First-principles data

r2SCAN+rVV10 run on Sc2Te3 in P2_1/m, for T = 300 K finished: median mean free path (MFP) of heat-conducting phonons = 49 nm, median group velocity v_g of the heat carriers = 1.9 km s⁻¹, median relaxation time of heat-carrying phonons = 24 ps
PET-MAD-S 1.6 (machine-learned potential) run on matlockite-type BaFI in P4/nmm finished: average κ_L at 300 K = 1.509 W/m-K, 300 K lattice thermal conductivity (LTC) transverse to the c axis = 1.818 W/m-K, lattice thermal conductivity parallel to c (300 K) = 0.890 W/m-K, average κ_L at 300 K (isotopically pure) = 1.510 W/m-K
r²SCAN run on MgAg2Ga6 in P6/mmm finished: mean Bader basin volume V_Bader of Mg = 6.7 Å3, mean Bader basin volume V_Bader of Ag = 18.5 Å3, mean Bader basin volume V_Bader of Ga = 19.4 Å3
r²SCAN run on Sc2Ru5InSi2 in P4/mbm finished: principal component of the electric field gradient at the scandium site = -2.35 ×10²¹ V/m², asymmetry parameter η of the Sc EFG tensor = 0.53, Sc quadrupolar coupling constant C_Q (absolute value) = 12.5 MHz, highest Sc NQR frequency = 2.61 MHz, principal component of the electric field gradient at the indium site = 5.05 ×10²¹ V/m², asymmetry parameter η of the In EFG tensor = 0.00
r²SCAN run on RuPt3 in P4/mmm finished: heat of formation = 0.0 eV per atom
GGA-PBEsol run on HfSiO4 in I-4m2 finished: lowest zone-center optical phonon frequency (negative if imaginary) = 149.4 cm^-1, average κ_L at 300 K = 5.913 W/m-K, 300 K lattice thermal conductivity (LTC) transverse to the c axis = 6.368 W/m-K, lattice thermal conductivity parallel to c (300 K) = 5.003 W/m-K, average κ_L at 300 K (isotopically pure) = 5.921 W/m-K [experiment: HfSiO4 (I41/amd): thermal conductivity = 13.3 W/(m K) (polycrystal, 97.6% dense, 303 K, laser flash and hot disk), thermal conductivity = 11 W/(m K) (polycrystal, 295 K)]
r²SCAN run on In2O3 in Pnma finished: E(VB) − E(VB−1) = 0.00 eV
r2SCAN+rVV10 with HSE06 band edges run on Sb(0001)/BeO(11−20) interface finished: barrier height Φ_Bn = 5.56 eV
r2SCAN+U+rVV10 shifted to the HSE06 gap run on Mg3VI8 in R-3m finished: real part of the refractive index at 589 nm with the electric field perpendicular to c = 2.12, refractive index at 589 nm for light polarized along c = 2.06
r²SCAN run on Ag6AlF8 in P-3m1 finished: principal component of the electric field gradient at the silver site = 6.51 ×10²¹ V/m², asymmetry parameter η of the Ag EFG tensor = 0.67, principal component of the electric field gradient at the aluminum site = 0.03 ×10²¹ V/m²
DD-RSH-CAM run on pseudowollastonite-type BaGeO3 in C2/c, H at an interstitial site finished: (+1/-1) CTL above the VBM = 5.90 eV, (+1/-1) CTL below the CBM = 1.84 eV
r²SCAN run on Hf3Tc2In in P4/mmm finished: reflectivity for light of wavelength 450 nm = 55 %, reflectivity for light of wavelength 550 nm = 53 %, reflectivity for light of wavelength 633 nm = 53 %, reflectivity for light of wavelength 650 nm = 52 %
HSE run on ferroelectric orthorhombic HfO2, complex of Sc incorporated on the Hf sublattice and Ti incorporated on the Hf sublattice (remark: the host may rearrange around Sc_Hf–Ti_Hf(+1)) finished: net spin moment at charge +1 = 2 Bohr magnetons
r2SCAN with HSE06 band edges run on zircon LuVO4, antisite vanadium on the Lu sublattice finished: number of unpaired electrons (q = +2) = 0.00, number of unpaired electrons (q = +1) = 1, number of unpaired electrons (q = 0) = 2, number of unpaired electrons (q = -1) = 3
r²SCAN run on HfZrIrPd in F-43m finished: B_0 = 183 GPa
HSE run on CoMnS2 in P-4m2 finished: optical dielectric constant = 6.62, refractive index n = 2.57, birefringence = 0.662, below-bandgap Fresnel reflectance = 0.194, electronic polarizability α_e = 11.8 Å³ per formula unit